First-principles data

YPdIn2 in I4mm, no. 107 was studied in DFT-r2SCAN, where its energy above the convex hull equals 0.0 meV atom⁻¹, its cohesive energy per atom equals 4.03 eV per atom, its total DOS at the Fermi energy equals 0.36 per eV per atom, its bare Sommerfeld coefficient equals 3.36 mJ/(mol K²) and its theoretical density equals 8.11 g/cm^3.
Na3Eu3AlP4 in P63mc was studied in DFT-r2SCAN, where its energy above the convex hull equals 0.0 meV atom⁻¹, its cohesive energy per atom equals 3.46 eV per atom, its total DOS at the Fermi energy equals 0.10 per eV per atom, its bare Sommerfeld coefficient equals 2.5 mJ/(mol K²) and its theoretical density equals 4.17 g/cm^3.
Within r²SCAN+rVV10, NiCoTe4 in P2/m, no. 10 is found to have an energy above the convex hull of 0.0 meV atom⁻¹, a cohesive energy per atom of 3.54 eV per atom, a total DOS at the Fermi energy of 0.35 per eV per atom, a bare Sommerfeld coefficient of 4.98 mJ/(mol K²), a theoretical density of 7.67 g/cm^3 and an E_form (SOC) of -0.223 eV per atom.
C10H6CoN6NaO8 in P-1, no. 2 was studied in r²SCAN+rVV10, where its S_vib at 50 K equals 38 J/(mol K), its S_vib at 100 K equals 118 J/(mol K), its S_vib at 200 K equals 269 J/(mol K), its S_vib at 298 K equals 397 J/(mol K), its S_vib at 600 K equals 720 J/(mol K) and its S_vib at 1000 K equals 1037 J/(mol K).
La3YCo8P8 in P4/mmm, no. 123 was studied in DFT-r2SCAN, where its energy above the convex hull equals 0.0 meV atom⁻¹, its cohesive energy per atom equals 5.06 eV per atom, its total DOS at the Fermi energy equals 0.50 per eV per atom, its bare Sommerfeld coefficient equals 23.6 mJ/(mol K²) and its theoretical density equals 6.61 g/cm^3.
Within PBEsol+DMFT, BaVCoP2 in I-4m2 (at 6 GPa) is found to have an electronic heat capacity coefficient of 20.630 mJ/(mol K²).
Within PBEsol+DMFT, NiSe2 in P-3m1, no. 164 ((0001) biaxial strain, ε = +2.4%) is found to have an electronic heat capacity coefficient of 3.792 mJ/(mol K²). Experimentally, unstrained NiSe2 (Pa-3) has a Sommerfeld coefficient of 8.49 mJ/(mol K²) (by heat capacity).
NiCo4S8 in F-43m was studied in DFT-r2SCAN, where its energy above the convex hull equals 52 meV atom⁻¹, its cohesive energy per atom equals 4.08 eV per atom, its total DOS at the Fermi energy equals 0.43 per eV per atom, its bare Sommerfeld coefficient equals 13.1 mJ/(mol K²) and its theoretical density equals 4.53 g/cm^3.
Within DFT-r2SCAN, RhPdCu in Pmmn is found to have an energy above the convex hull of 87 meV atom⁻¹, a cohesive energy per atom of 4.47 eV per atom, a total DOS at the Fermi energy of 0.90 per eV per atom, a bare Sommerfeld coefficient of 6.39 mJ/(mol K²) and a theoretical density of 11.21 g/cm^3.
Mn7Al12 in P-1, no. 2 was studied in DFT-r2SCAN, where its energy above the convex hull equals 57 meV atom⁻¹, its cohesive energy per atom equals 3.68 eV per atom, its total DOS at the Fermi energy equals 0.47 per eV per atom, its bare Sommerfeld coefficient equals 20.9 mJ/(mol K²) and its theoretical density equals 4.26 g/cm^3.
Within r²SCAN+rVV10, CsEuZnTe3 in Cmcm, no. 63 is found to have an energy above the convex hull of 33 meV atom⁻¹, a cohesive energy per atom of 3.25 eV per atom, a total DOS at the Fermi energy of 0.52 per eV per atom, a bare Sommerfeld coefficient of 7.32 mJ/(mol K²), a theoretical density of 5.51 g/cm^3 and an E_form (SOC) of -1.196 eV per atom.
Within DFT-r2SCAN, ScAu2In in P4/mmm, no. 123 is found to have an energy above the convex hull of 85 meV atom⁻¹, a cohesive energy per atom of 3.94 eV per atom, a total DOS at the Fermi energy of 0.38 per eV per atom, a bare Sommerfeld coefficient of 3.52 mJ/(mol K²), a theoretical density of 11.64 g/cm^3 and an E_form (SOC) of -0.629 eV per atom.
Si30B15N40H15 glass (at.%, 2.541 g/cc) was studied in r²SCAN+rVV10 (remark: a learned potential made the glass), where its vibrational entropy at 300 K equals 1.109 k_B per atom and its ZPE equals 134 meV atom⁻¹.
Within DFT-r2SCAN, HfPd9Al2 in P4/mmm, no. 123 is found to have an energy above the convex hull of 23 meV atom⁻¹, a cohesive energy per atom of 4.92 eV per atom, a total DOS at the Fermi energy of 0.54 per eV per atom, a bare Sommerfeld coefficient of 15.1 mJ/(mol K²), a theoretical density of 11.01 g/cm^3 and an E_form (SOC) of -0.709 eV per atom.
Within DFT-r2SCAN, CaLaGa2 in Fm-3m is found to have an energy above the convex hull of 77 meV atom⁻¹, a cohesive energy per atom of 3.49 eV per atom, a total DOS at the Fermi energy of 0.65 per eV per atom, a bare Sommerfeld coefficient of 6.16 mJ/(mol K²) and a theoretical density of 5.15 g/cm^3.
TaAlGe in Fdd2, no. 43 was studied in a learned potential, harmonic, on a structure that the potential relaxed and DFT didn't, where its upper-to-lower edge frequency ratio of the lowest phonon band gap (machine-learning potential, 1 if no gap) equals 1.14, its EZP (ML potential) equals 37.2 meV atom⁻¹ and its MLIP vibrational entropy S_vib at 298 K equals 87.9 J/(mol K).
Lu5Rh3 in P6_3/mcm, no. 193 was studied in DFT-r2SCAN, where its energy above the convex hull equals 26 meV atom⁻¹, its cohesive energy per atom equals 5.54 eV per atom, its total DOS at the Fermi energy equals 0.60 per eV per atom, its bare Sommerfeld coefficient equals 11.28 mJ/(mol K²) and its theoretical density equals 11.43 g/cm^3.
Within DFT-r2SCAN, LaMnGe2 in Cmcm, no. 63 is found to have an energy above the convex hull of 15 meV atom⁻¹, a cohesive energy per atom of 4.41 eV per atom, a total DOS at the Fermi energy of 0.37 per eV per atom, a bare Sommerfeld coefficient of 3.48 mJ/(mol K²) and a theoretical density of 6.62 g/cm^3.
Within r²SCAN+U, quasi-harmonic to first order, at constant pressure, with the electrons' part, if any, Y4Cr2TaSbO14 in C2/m is found to have a r2SCAN+U isobaric heat capacity at 300 K of 429 J/(mol K).
C8H4N2O2 in P21/c was studied in r²SCAN+rVV10, where its Cv (T = 50 K) equals 34 J/(mol K), its Cv (T = 100 K) equals 59 J/(mol K), its Cv (T = 200 K) equals 102 J/(mol K), its Cv (T = 298 K) equals 149 J/(mol K), its Cv (T = 600 K) equals 259 J/(mol K) and its Cv (T = 1000 K) equals 323 J/(mol K).
half-Heusler LiZnAs in F-43m, no. 216 was studied in a learned potential, quasi-harmonic to first order, at constant pressure, without any electrons' part, on a structure that the potential relaxed and DFT didn't, where its heat capacity at constant pressure at 300 K by a learned potential equals 69.0 J/(mol K).
Within PBEsol+DMFT, Ti4PdCu in I422, no. 97 is found to have an electronic heat capacity coefficient of 24.504 mJ/(mol K²).
La5Cu in C2/m, no. 12 was studied in DFT-r2SCAN, where its energy above the convex hull equals 33 meV atom⁻¹, its cohesive energy per atom equals 3.95 eV per atom, its total DOS at the Fermi energy equals 1.14 per eV per atom, its bare Sommerfeld coefficient equals 16.14 mJ/(mol K²) and its theoretical density equals 6.26 g/cm^3.
Ca2MnWN4 in Pmn21 was studied in DFT-r2SCAN, where its Cv (T = 50 K) equals 26.4 J/(mol K), its Cv (T = 100 K) equals 68.8 J/(mol K), its Cv (T = 200 K) equals 124.0 J/(mol K), its Cv (T = 298 K) equals 152.8 J/(mol K), its Cv (T = 600 K) equals 184.8 J/(mol K) and its Cv (T = 1000 K) equals 193.6 J/(mol K).